Rb3La2ErSe6 [C2/m] by r²SCAN+rVV10 => volume 32.2 Å³ per atom
MgCdZnTe3 [R3m] by AM05 => volume 32.2 Å³ per atom
Sn2HfGeN4 [Cm], +3% uniaxial strain along [010] by PET-MAD-S 1.6+D3(BJ) (machine-learned potential) => volume 15.4 Å³ per atom
Ir2Al5 [Cccm] by r2SCAN meta-GGA => volume 14.9 Å³ per atom
CrB-type CaSi [Cmcm], -1% uniaxial strain along [100] by SevenNet-0 (machine-learned potential) => volume 23.6 Å³ per atom [experimental value: unstrained CaSi (Cmcm): volume 24.22 Å³/atom (diffraction)]
La3CuSnS7 [P6_3] by DFT (PBEsol) => volume 22.5 Å³ per atom
wurtsalt ZnZrN2 by r²SCANh => volume 12.2 Å³ per atom
BaBi(SeO3)2Cl [Cmc2_1] by r2SCAN meta-GGA => volume 16.8 Å³ per atom